* Ga2ZnPt3 (#191): r2SCAN magnetic moment per atom 0.00 Bohr magnetons per atom
* Sc6NiCl10 (#2): r2SCAN+rVV10 calculated Kane energy at the minimum direct band gap 0.13 eV
* rubidium pentafluoroaluminate (#123): r2SCAN magnetic moment per atom 0.00 Bohr magnetons per atom
* Cr2BrCl2F (#6): r2SCAN+rVV10 exfoliation energy 9.7 meV/Å²
* HgCuLiI4 (#16): PBE volumetric mass density 5.035 g/cm^3, average nearest-neighbor distance 2.694 Å, a-axis length 6.296 Å, cell length b 6.373 Å, lattice constant c 6.400 Å, Cu–neighbour distance averaged over the 4 closest atoms 2.636 Å
* AuLi3 (#225), [001] axis strained uniaxially by -3%: PBEsol volume per atom 15.0 Å³ per atom [experiment: unstrained AuLi3 (Fm-3m): volume 15.64 Å³/atom (diffraction)]
* rutile germanium dioxide, (001) plane strained biaxially by +3%: MACE-MPA-0 (machine-learned potential) E_strain 15.19 meV per atom, mean in-plane stress (negative in compression) 7.623 GPa
* InKO2 (#122): evGW0 from r2SCAN lowest direct quasiparticle bandgap at the evGW₀ level 4.05 eV
* ZnTe (F-43m): PBEsol bulk modulus 52 GPa [experiment: bulk modulus 51 GPa (zincblende)]
* cesium silver bismuth chloride double perovskite: r2SCANh calculated energy band gap 2.85 eV [experiment: band gap 2.77 eV (double perovskite)]
* TaZrCN (#156): PET-OMat-S (machine-learned potential) enthalpy of formation -1.11 eV atom⁻¹
* AlGa2BN4 (#111): WC hole conductivity effective mass (directional harmonic mean) 0.612 m0